According to r2SCAN, tetragonal La3 Pt2 Ru1 (space group P4/mmm) has a formation energy of -0.8 eV atom⁻¹.
At the LDA level, trigonal F6 Ir1 Na2 (space group P-31m) (under 10 GPa) (remark: doubtful: it relaxed to a cell whose proportions differ from the given one's by over 8%) shows a density of states within about 0.2 eV of the Fermi energy of 0.783 states/eV per atom, a spin polarization near the Fermi level of -84.56 % and a maximum local spin moment of 0.572 μ_B.
According to r2SCAN, hexagonal Bi2 O3 (space group P6_3mc) has a volume of 15 Å³ per atom. In experiments on Bi2 O3 (P-421c), the volume is 16.91 Å³/atom (diffraction).
According to PBEsol+D4, UAu2Al2 (space group Cmme) (remark: not the ground state) has a density of states within about 0.4 eV of the Fermi energy of 1.668 states/eV per atom, a spin polarization near the Fermi level of 67.43 % and a maximum local spin moment of 2.191 μ_B.
According to WC, rhombohedral Ag1 Al1 S2 (space group R-3m) ((0001) in-plane biaxial strain of -1%) has a volume of 19 Å³ per atom. In the lab, unstrained Ag1 Al1 S2 (P3m1) shows a volume of 18.14 Å³/atom (diffraction).
At the r2SCAN level, BaCaAlF7 (space group P2/c) shows a 46 component of the elastic stiffness tensor in Voigt notation of 2.9 GPa.
At the r2SCAN level, orthorhombic Ni3 P3 Zr2 (space group Pnma) shows a volume of 14 Å³ per atom.
According to r2SCAN, the (110) surface of Ru2TiSi (space group Fm-3m) (ending in Ru2TiSi over Ru2TiSi) has a surface energy of 2.7 J/m².
At the r2SCAN level, monoclinic Au4 Bi3 Pd2 (space group C2/m) shows a ħω_p (intraband, unscreened) of 5.51 eV, a lowest of the three principal unscreened plasma energies of 5.23 eV, a lowest plasmon frequency of 10.04 eV, a plasmonic quality factor −ε_1/ε_2 at 633 nm of 0.09, a solar absorptance at zero transmittance of 33 % and a visible transmittance T_vis at a film thickness of 10 nm of 19 %.
According to PBEsol, rhombohedral BaTiO3 has a calculated bandgap energy of 2.2 eV. In experiments on BaTiO3 (P4mm), the band gap is 3.55 eV (polycrystal, optical band gap).
According to r2SCAN, cubic Pd3 V1 (space group Pm-3m) has a volume of 15 Å³ per atom. When Pd3 V1 (I4/mmm) is measured, the volume is 14.34 Å³/atom (diffraction).
At the LDA level, Zr5In3 (space group Cmmm) (remark: doubtful: it includes the strain energy of another functional's geometry) shows a formation energy of -0.3 eV atom⁻¹.